[r²SCAN] shandite-type Rh3Pb2Se2: density = 10.42 g/cm³, energy above competing phases = -2 meV/atom, cohesive energy = 4.25 eV/atom, states at Fermi level = 0.41 per eV per atom [expt.: density = 10.63 g/cm³ (experimental density)]
[r²SCAN] HfMnAs2 [Pnnm]: net magnetic moment = 1.1 μB per atom
[GGA-PBE] FeCrF6 [R-3]: formation energy = -2.4 eV per atom
[the RPA on formation and cohesion (on PBEsol's orbitals)] KSnAs [P6_3mc] (remark: from white Sn): formation energy by the RPA = -0.48 eV per atom
[Boltzmann equation in PET-MAD (on a structure that the potential relaxed and DFT didn't)] SrTa2S4 [Imm2], temperature: 300: free path beyond which half of the heat is carried at 300 K by the Boltzmann equation in a learned potential = 44.4 nm
[GGA-PBEsol] Nb: elastic constant C44 = 17.77 GPa, Poisson's ratio (Hill average) = 0.423, longitudinal speed of sound in a polycrystal = 5.028 km/s, transverse speed of sound in a polycrystal = 1.839 km/s, elastic Debye temperature = 239.6 K [expt.: C44 = 29.3 GPa (single crystal, 298 K), Poisson's ratio = 0.3951 (cubic, 298 K), longitudinal speed of sound = 4.986 km/s (298 K, quasi-isotropic), transverse speed of sound = 2.1 km/s (polycrystal, 293 K), Debye temperature = 275 K (compiled low-temperature limit)]
[r2SCAN+rVV10] Zn3PI3 [Pm] (remark: without LO-TO splitting): highest zone-center phonon frequency = 388 cm⁻¹
[GGA-PBEsol] AlSb: bulk modulus = 54 GPa [expt.: bulk modulus = 58.2 GPa]
[GGA-PBE] Sr4V3O9 [Immm]: net magnetic moment = 0.0 μB per atom
[r2SCAN+rVV10] AgSrO2 [P4/mmm]: width of the clear window above the lowest plasmon = 0.00 eV, width of the hyperbolic range of photon energy = 1.75 eV, chroma C* = 36, lightness L* = 59, redness a* = 28, yellowness b* = 22
[GGA-PBEsol] CdS [P6_3mc] (remark: without LO-TO splitting): highest zone-center phonon frequency = 297 cm⁻¹ [expt.: CdS (F-43m): highest zone-centre phonon = 246 cm⁻¹ (film, 4.1 nm, 100 K, in situ resonant Raman)]
[r²SCAN] RbAg(CN)2 [I4/mcm]: density = 3.02 g/cm³, energy above competing phases = 293 meV/atom, cohesive energy = 4.69 eV/atom